Simulation summary

| formula | space group | system | experiment | functional | remark | result |
|---|---|---|---|---|---|---|
| Ba2I2O | Ibam | - | - | r2SCAN+rVV10 shifted to the HSE06 gap | - | real part of the refractive index for E ∥ a at 589 nm 1.96; refractive index along the b axis at 589 nm 1.99; c-axis refractive index at 589 nm 1.98 |
| BiO7VW | P-1 | (001) face | - | r2SCAN+rVV10 | - | surface ionization potential (semilocal DFT) 9.40 eV; surface χ (semilocal DFT) 7.13 eV |
| τ-boride B6Co21Hf2 | - | - | - | r2SCAN | - | Vzz at the Hf nucleus 0.00 ×10²¹ V/m²; Vzz at the B nucleus 0.31 ×10²¹ V/m²; electric field gradient asymmetry η at the boron nucleus 0.00; unsigned quadrupole coupling constant (QCC) of B 0.303 MHz; highest nuclear quadrupole resonance frequency of boron 0.152 MHz |
| CaIr2Si2 | I4/mmm | - | - | r2SCAN | - | real part ε1 of the complex permittivity for 633 nm light 3.4; absorptive part ε2 of the complex permittivity for 633 nm light 15 |
| CrSi2 | Fddd | - | CrSi2 (P6422): volume 12.02 Å³/atom (diffraction) | AM05 | - | V/N 12 A^3/atom |
| Cl6Cs2Ge | Fm-3m | n-type conduction | - | r2SCAN + SOC | - | Seebeck coefficient S at T = 900 K and doping concentration 1e+18 cm⁻³ -579 μV/K; Seebeck coefficient S at T = 900 K and doping concentration 1e+19 cm⁻³ -382 μV/K; Seebeck coefficient S at T = 900 K and doping concentration 1e+20 cm⁻³ -194 μV/K; Seebeck coefficient S at T = 900 K and doping concentration 1e+21 cm⁻³ -54 μV/K |
| Ca3Mg4Zn4 | Immm | - | - | r2SCAN | metallic, and in good metals electrons carry most of the heat | K/G 2.38; speed of sound (longitudinal) 4.48 km/s; transverse elastic wave velocity vt 2.32 km/s; average sound velocity 2.60 km/s; Debye temperature θD 270 K; κph,min 0.62 W/(m·K) |
| AgBr6KSn | P-31c | - | - | r2SCAN+rVV10 | - | Vzz at the K nucleus -0.34 ×10²¹ V/m²; electric field gradient asymmetry η at the potassium nucleus 0.00; unsigned quadrupole coupling constant (QCC) of K 0.489 MHz; highest nuclear quadrupole resonance frequency of potassium 0.245 MHz; Vzz at the Ag nucleus 1.63 ×10²¹ V/m²; electric field gradient asymmetry η at the silver nucleus 0.00 |
| NiSr | P6_3/mmc | - | - | r2SCAN+rVV10 | metallic, and in good metals electrons carry most of the heat | K/G 2.41; speed of sound (longitudinal) 3.26 km/s; transverse elastic wave velocity vt 1.69 km/s; average sound velocity 1.89 km/s; Debye temperature θD 185 K; κph,min 0.40 W/(m·K) |
| CrPt12Rh3 | P4/mmm | - | - | r2SCAN | - | average net Bader charge per Cr atom 1.19 e; average net Bader charge per Rh atom 0.28 e; average net Bader charge per Pt atom -0.17 e |
| Ag2Cl4RbTl | I222 | - | - | r2SCAN+rVV10 | - | E above hull 39 meV atom⁻¹; cohesive energy per atom 3.02 eV/atom; theoretical density 4.89 g/cm³; formation energy with SOC -1.154 eV/atom |
| FeSbV | P6_3/mmc | -3% uniaxial strain along [1-100] | - | WC | - | theoretical band gap 0.0 eV |
| Ba3F3N | P2_1/m | - | - | r2SCAN | - | Ba phonon band center 96 1/cm; N phonon band center 263 1/cm; F phonon band center 194 1/cm |
| CSe5Zr4 | C2/m | - | - | r2SCAN | - | elastic stiffness constant C44 46.4 GPa; elastic stiffness constant C55 37.4 GPa; elastic stiffness constant C66 50.3 GPa; elastic stiffness constant C15 0.7 GPa; elastic stiffness constant C25 -6.1 GPa; elastic stiffness constant C35 -8.9 GPa |
| zinc blende SV | - | - | - | LDA (VWN) | - | theoretical band gap 0.0 eV |
| Mo3O12Y2 | Pba2 | yttrium interstitial (Y_i), in the growth that favours it most | - | r2SCAN with HSE06 band edges | further charges may be stable | formation energy with the Fermi level at midgap 0.07 eV |